Simulation summary

Within hybrid DFT (HSE06), a hafnium-on-silicon substitution neighboring interstitial copper in low quartz (SiO2) (remark: the host may rearrange around Hf_Si–Cu_i(-1)) is found to have a metastable acceptor level (−1/0) above Ev of 4.96 eV and a metastable acceptor level (−1/0) below Ec of 2.82 eV.
Within DFT (PBEsol), tetragonal ErVO4 [I4_1/amd] is found to have a cell volume per atom of 13 A^3/atom. When it is measured, the volume is 13.17 Å³/atom (diffraction).
Within r2SCAN+U, monoclinic Sr2MnHfO6 [C2/m] (at 300 K) is found to have a cubic anharmonic force as a percentage of the harmonic force at classical thermal displacements of 13, a four-phonon percentage of the total scattering rate of heat-carrying phonons of 17 and a 100 × κC/(κP + κC) of 10.
Within r2SCAN+U shifted to the HSE06 gap, Ni2ScGeO6 [P1] is found to have a theoretical onset–gap separation (E_onset − E_gap) of 0.03 eV, an energy at which direct absorption first reaches 10 per micrometre of 2.24 eV, an α_dir(589 nm) of 0.00 per μm and an ideal solar cell efficiency for a 0.5 μm thick absorber with direct absorption only of 18.3 %.